A defect pair of a W atom occupying a Mo lattice site and a C atom occupying a S lattice site in molybdenite (MoS2) [P63/mmc] was studied in r2SCAN meta-GGA (remark: at or just beyond a band edge in HSE06), where its charge-state transition level (−/2−) referenced to the VBM equals 1.09 eV. rhombohedral LaAgO3 [R-3c] was studied in r2SCAN meta-GGA, where its slope of ln(magnetic moment) vs. ln(volume) equals 7.19 and its modulus of hydrostatic compression equals 148 GPa. Within DFT (PBEsol), a (11-20)-oriented surface of rhombohedral Mg2YPd4Al [R-3m] (9.0 Å thick film) is found to have a calculated bandgap energy of 0.00 eV. rhombohedral NiMoO3 [R-3] (biaxially strained by -1% in the (0001) plane) was studied in PBEsol+DMFT, where its max. long-lived d moment (PM state) equals 1.710 μB and its maximum short-time (τ = 0) d-shell moment equals 1.829 μB. Ca2NiPtO6 [P-3m1] was studied in LDA+U, where its electron band mass equals 1.07 m0. triclinic Mn6O7F5 [P1] was studied in r2SCAN+U, where its Bader volume averaged over Mn sites equals 7.9 Å^3, its Bader volume averaged over O sites equals 12.8 Å^3 and its Bader volume averaged over F sites equals 12.2 Å^3. Within r2SCAN meta-GGA, cubic La4Ge3 [I-43d] is found to have a R at λ = 450 nm of 43 %, a R at λ = 550 nm of 45 %, a R at λ = 633 nm of 43 % and a R at λ = 650 nm of 44 %. Within r2SCAN meta-GGA, Ba3Lu2O7 [I4/mmm] (-1% biaxial strain in the (110) plane) is found to have a calculated bandgap energy of 0.00 eV. an In2Se3-oct/MoTe2 heterobilayer was studied in r2SCAN+rVV10 with HSE06 band edges (remark: unreliable, as it has next to no gap; this method failed a lab check: barrier for holes), where its VBM of MoTe2 relative to In2Se3-oct equals 1.288 eV. Within r2SCAN with HSE06 band edges, a Hf self-interstitial in monoclinic Li2HfO3 [C2/c] (under the most favorable growth conditions for the defect) (remark: further charges may be stable) is found to have a defect formation energy of the -2 charge state for EF at the valence band edge of 16.68 eV. Within r2SCAN meta-GGA, monoclinic ordered RuAs1.5P0.5 [Pm] (remark: signs depend on the cell's orientation) is found to have an ionic Pockels tensor component r11^ion of 0.26 pm/V, an ionic Pockels tensor component r21^ion of 0.78 pm/V, an ionic Pockels tensor component r23^ion of -0.06 pm/V, an ionic Pockels tensor component r31^ion of 0.38 pm/V, an ionic Pockels tensor component r33^ion of -0.12 pm/V and an ionic Pockels tensor component r62^ion of 0.19 pm/V. Within r2SCAN+rVV10, a (001)-oriented surface of monoclinic Hf2CuGa3 [Cm] is found to have a surface formation energy of 1.91 J m⁻². orthorhombic Sc2ZrMoO8 [Cmmm] was studied in r2SCAN meta-GGA, where its E above hull equals 76 meV atom⁻¹, its cohesion energy equals 6.70 eV atom⁻¹ and its D_calc equals 4.67 g/cm3. Within r2SCAN meta-GGA, trigonal CaMgPd2Al2 [P-3m1] is found to have a free-carrier plasma frequency of 6.04 eV, a √⟨v_F²⟩ of 8.11 ×10⁵ m/s, a resistivity–mean free path product (ρλ) of 11.6 ×10⁻¹⁶ Ω m², an ωp,min of 4.28 eV, a maximum plasma frequency of 6.75 eV and a resistivity–mean free path product along the best axis of 9.68 ×10⁻¹⁶ Ω m². Zr2Pd2InSb [I-42d] was studied in r2SCAN meta-GGA, where its ε∞ equals 19.7, its ionic dielectric constant equals 4.14, its n equals 4.44, its linear birefringence equals 0.013, its electronic zero-frequency reflectivity R(0) equals 0.399 and its optical polarizability equals 26.5 Å³ per formula unit. tetragonal Nd5Ga3 [I4/mcm] was studied in r2SCAN meta-GGA, where its density of states at the Fermi energy equals 0.99 per eV per atom. Within r2SCAN+rVV10, triclinic KAu2PuBr8 [P-1] is found to have a mean Bader charge on potassium atoms of 0.84 e, a mean Bader charge on gold atoms of 0.31 e, a mean Bader charge on plutonium atoms of 2.05 e and a mean Bader charge on bromine atoms of -0.44 e. A Li interstitial in orthorhombic Zr3N4 [Pnma] was studied in HSE06 hybrid DFT, where its charge-state transition level (+/0) referenced to the VBM equals 1.98 eV and its charge-state transition level (+/0) under the CBM equals 0.00 eV. tetragonal FeTi2Ge2 [P4/mbm] was studied in DFT-LDA, where its magnetization M equals 0.18 μ_B/atom. Within HISS, tetragonal TaFe2Ni2Zn [P-4m2] (2/2 superlattice) is found to have a mean density of states in a window of roughly ±0.4 eV centred on EF of 0.344 states/eV per atom, a near-EF spin polarization of 14.34 % and a maximum site-projected spin moment of 2.930 μB. A H interstitial in tetragonal ordered Mg0.8Cd0.2S [I-4m2] was studied in HSE06 hybrid DFT, where its charge-state transition level (+/−) referenced to the VBM equals 2.34 eV and its charge-state transition level (+/−) under the CBM equals 1.40 eV. Within r2SCAN meta-GGA, a (100)-oriented surface of monoclinic Fe5CoGe6 [P2/m] (terminated by 0.5 Ge (out of FeGe3), with half a layer of FeCo, FeGe2.5 (out of FeGe3) and 2 Fe beneath) is found to have a surface formation energy of 1.53 J m⁻². triclinic Y5Co2Ag2 [P-1] was studied in r2SCAN meta-GGA, where its nearest-neighbour spacing d(Co–Co) equals 2.17 angstrom, its nearest-neighbour Y–Co distance equals 2.87 angstrom and its nearest-neighbour Y–Ag distance equals 2.97 angstrom. Within HSE06 hybrid DFT, a P atom occupying an O lattice site (site 2 of 3) in triclinic ScAu3O6 [P-1] (16.7% P substitution) is found to have a calculated largest energy gap near the Fermi level of 2.215 eV and a calculated E_LUMO − E_HOMO of 0.000 eV. Ba2(BO3)Br [P-3m1] was studied in r2SCAN meta-GGA, where its electric field gradient (EFG) Vzz at boron nuclei equals 2.68 ×10²¹ V/m², its B quadrupolar asymmetry parameter ηQ equals 0.00, its B quadrupolar coupling magnitude equals 2.63 MHz, its max. NQR freq. (B) equals 1.31 MHz, its electric field gradient (EFG) Vzz at oxygen nuclei equals -4.87 ×10²¹ V/m² and its O quadrupolar asymmetry parameter ηQ equals 0.88. Within PET-MAD-S 1.6+D3(BJ) (machine-learned potential), AuInTe2 [I-42m] is found to have a volume per atom of 32.7 A^3/atom. Within r2SCAN+rVV10 with HSE06 band edges, Te on I's site in Sr4BiI5 [C2/m] (site 4i at 0.33 0 0.15, in the growth that favours it most) (remark: further charges may be stable) is found to have a defect formation energy of the 0 charge state for EF at the valence band edge of 1.11 eV and a defect formation energy of the -1 charge state for EF at the valence band edge of 1.58 eV. BaCaAlF7 [P2/c] was studied in r2SCAN meta-GGA, where its magnetization M equals 0.00 μ_B/atom. Within DFT (PBEsol), tetragonal Hf4TiN4 [I4/m] (wavelength: 633, thickness: 10) is found to have a b* component in CIE L*a*b* color space of 8, a CIELAB chroma C*ab of 9, a flat-surface absorptance averaged over the solar spectrum of 37 %, a luminous transmittance in daylight (10 nm film) of 22 %, a width of the spectral range with hyperbolic behavior of 0.00 eV and a reflectance difference between polarizations at 633 nm of 15 points. Experimentally, unstrained InAs (F-43m) has a volume of 27.79 Å³/atom (diffraction). rock-salt InAs [Fm-3m] (+1% biaxial strain in the (001) plane) was studied in r2SCAN+SOC, where its volume per atom equals 23.3 A^3/atom. tetragonal Fe3Rh4Al [P4/mmm] was studied in r2SCAN meta-GGA, where its modulus of rigidity equals 93 GPa and its elastic modulus equals 243 GPa. a MoO3/TeO2 heterobilayer was studied in r2SCAN+rVV10 with HSE06 band edges (remark: unreliable, as it has next to no gap; this method failed a lab check: barrier for holes), where its VBM of TeO2 relative to MoO3 equals 1.95 eV.